First-principles data

TiV (P4/nmm) | DFT-r2SCAN | Ti 3d orbital occupancy per atom 3.0 | occupied Ti 3d band center relative to the Fermi level -1.26 eV | V 3d orbital occupancy per atom 3.9 | occupied V 3d band center relative to the Fermi level -1.61 eV
HgZnS2 (P-4m2), interstitial S, in the growth that favours it most | r2SCAN with HSE06 band edges | defect formation energy at the valence band maximum (q = +4) 1.21 eV | defect formation energy at the valence band maximum (q = +3) 1.36 eV | defect formation energy at the valence band maximum (q = +2) 0.98 eV | defect formation energy at the valence band maximum (q = +1) 0.91 eV | defect formation energy at the valence band maximum (q = 0) 1.61 eV
tungsten disulfide monolayer/rhodium(110) interface | r2SCAN+rVV10 | unrelaxed work of adhesion 1.81 J/m^2 | sheet-to-surface distance 2.15 Å | contact work function 4.47 eV
R-3m PdCoO$_{2}$(0001) deposited on Fmmm Cs$_{2}$P$_{3}$(001) | r2SCAN+rVV10 (remark: this method failed a lab check: work of separation) | separation work 1.05 J/m^2
YCuS2 (P212121) | DFT-r2SCAN | compression modulus 79 GPa
YMg$_{2}$Si$_{2}$ (I4/mmm) | DFT-r2SCAN | plasma energy ħω_p 4.83 eV | Fermi-surface rms average of v$_{F}$ 6.88 ×10⁵ m/s | λ × ρ$_{0}$ 15.4 ×10⁻¹⁶ Ω m² | minimum plasma energy ħω_p 4.15 eV | highest plasma frequency ω$_{p}$ in any direction 5.97 eV | ρλ product along the best axis 10.6 ×10⁻¹⁶ Ω m²
C$_{8}$H$_{15}$F$_{6}$N$_{2}$P (P2$_{1}$/m) | DFT-HSE06 | calculated E$_{g}$ 6.4 eV
CdHg$_{3}$S$_{4}$ (R3m) | DFT-HSE06 | calculated lowest direct band-gap energy E$_{dir}$ 0.708 eV
Sr$_{6}$Ni$_{5}$O$_{15}$ (R32), T/K = 600 | r2SCAN+U | 100 × F$_{cubic}$/F$_{harmonic}$ at classical thermal displacements 20 | percentage share of four-phonon interactions in the scattering of heat-conducting phonons 17 | wave-like tunneling share of κ$_{L}$ in percent 46
La$_{2}$Ni$_{3}$Sb$_{4}$ (P-4m2) | DFT-r2SCAN | N_5d(E$_{F}$) of La in states/(eV·La atom) 0.46 | N_4f(E$_{F}$) of La in states/(eV·La atom) 0.10 | N_3d(E$_{F}$) of Ni in states/(eV·Ni atom) 0.48 | N_5s(E$_{F}$) of Sb in states/(eV·Sb atom) 0.023 | N_5p(E$_{F}$) of Sb in states/(eV·Sb atom) 0.26
ZrCo2Ni4 (I4/mmm) | DFT-r2SCAN | optical dielectric constant (real part, 633 nm) -4.7 | absorptive part ε$_{2}$ of the complex permittivity for 633 nm light 27
wurtzite-derived zinc silicon nitride, Cr incorporated on the Zn sublattice | r2SCAN with HSE06 band edges (remark: further charges may be stable) | number of unpaired electrons (q = +2) 2 | number of unpaired electrons (q = +1) 3 | number of unpaired electrons (q = 0) 4 | number of unpaired electrons (q = -1) 5
clinopyroxene calcium magnesium metasilicate | DFT-r2SCAN (remark: without LO-TO splitting) | highest Γ-point phonon frequency 1069 1/cm [expt.: highest zone-centre phonon = 1074 cm⁻¹ (powder, FTIR absorption peak)]
LaPd$_{5}$P$_{2}$ (Immm) | DFT-r2SCAN | absorption cross section per unit volume of a small sphere in water from 400 to 700 nm 19 μm²/μm³ | absorption cross section per unit volume of a small sphere in water from 700 to 1350 nm 7.2 μm²/μm³
RhGaAl$_{2}$ (P6$_{3}$/mmc) | DFT-r2SCAN | shear elastic modulus 38 GPa | elastic modulus 105 GPa
KNaAs$_{2}$O$_{6}$ (C2/c) | r2SCAN shifted to the HSE06 gap | refractive index (589 nm, 5° from c) 1.64 | refractive index n$_{b}$ at 589 nm 1.67 | refractive index at 589 nm nearly normal to the bc plane 1.70
Fm-3m strontium sulfide (100) deposited on Pm-3m Ca$_{3}$PN(100) | r2SCAN+rVV10 | separation work 0.816 J/m^2 | shortest nearest-neighbor distance across the interface 2.50 Å | interfacial dipole 0.0614 eV
Ba$_{3}$Si$_{3}$ON$_{5}$Cl (Cc) | DFT-r2SCAN | ⟨V$_{Bader}$⟩(Ba) 25.4 Å³ | ⟨V$_{Bader}$⟩(Si) 3.2 Å³ | ⟨V$_{Bader}$⟩(O) 14.2 Å³ | ⟨V$_{Bader}$⟩(N) 17.7 Å³ | ⟨V$_{Bader}$⟩(Cl) 28.3 Å³
Co$_{3}$PdNi (R3m) | DFT-r2SCAN | mean density of states in a window of roughly ±0.2 eV centred on E$_{F}$ 0.943 states/eV per atom | spin polarisation of the electronic states near the Fermi level -69.64 % | maximum local spin moment 1.949 μ_B
InAl$_{2}$P$_{2}$As (I-4m2), -1.2% axial strain in the [110] direction | MVS | calculated E$_{g}$ 2.0 eV
BaAlSi$_{5}$O$_{2}$N$_{7}$ (P1), T/K = 300 | DFT-r2SCAN | median mean free path (MFP) of heat-conducting phonons 9.2 nm | median v$_{g}$ of heat-carrying phonons 3.0 km/s | κ-weighted median phonon relaxation time 3.2 ps
Zn2GaTaN4 (Pmn21), at 600 K | DFT-r2SCAN | ω at 50% κ$_{ph}$ accumulation (100 nm grains) 88 1/cm | ω at 90% κ$_{ph}$ accumulation (100 nm grains) 169 1/cm
Y$_{3}$Mg$_{9}$Pd$_{2}$ (Immm) | DFT-r2SCAN | interband imaginary permittivity ε″ at 0.5 eV 92 | interband imaginary permittivity ε″ at 0.75 eV 61 | interband imaginary permittivity ε″ at 1 eV 38 | interband imaginary permittivity ε″ at 1.25 eV 24 | interband imaginary permittivity ε″ at 1.5 eV 16 | interband imaginary permittivity ε″ at 2 eV 10
HfGa$_{2}$ (Cmcm) | DFT (LDA) | mean density of states in a window of roughly ±0.2 eV centred on E$_{F}$ 0.512 states/eV per atom
Cs$_{2}$CdSnO$_{4}$ (I-4) | r2SCAN shifted to the HSE06 gap | n$_{∞}$ 1.83 | high-frequency dielectric constant 3.35 | 589 nm refractive index 1.88 | Δn(λ → ∞) 0.041 | birefringence Δn at 589 nm 0.041 | Abbe value 21
NaGeSb (P63mc), +1% biaxial strain in the (0001) plane | vdW-DF3-opt2 | mean atomic volume 28 Å³/atom
3R-molybdenum sulfide selenide | r2SCAN and r2SCAN+rVV10 (remark: signs depend on the cell's orientation) | electro-optic coefficient r$_{33}$ 7.01 pm/V | electro-optic coefficient r$_{51}$ 0.34 pm/V | electro-optic coefficient r$_{13}$ 0.18 pm/V | electro-optic coefficient r$_{22}$ 0.11 pm/V
Ba2SnTe2S2 (P21/m) | r2SCAN+rVV10 | enthalpy of formation -1.5 eV atom⁻¹
Ti$_{3}$CN$_{2}$ (Immm) | DFT-r2SCAN | electrical resistivity due to phonon scattering at 300 K in the direction of highest conductivity (r²SCAN plus any spin-orbit coupling correction) 13.58 μΩ cm
Mg$_{2}$Al$_{2}$Te$_{2}$S$_{3}$ (P-3m1) | DFT-r2SCAN | shear elastic modulus 16 GPa | elastic modulus 40 GPa
strontium trisulfide(1 0 0) (Aea2), outermost layer S, subsurface SrS, from the bulk band edges | DFT-HSE06 | surface ionization energy 4.9 eV
trigonal RbNiInCl6 (P312) | DFT-HSE06 | calculated E$_{g}$^dir 5.00 eV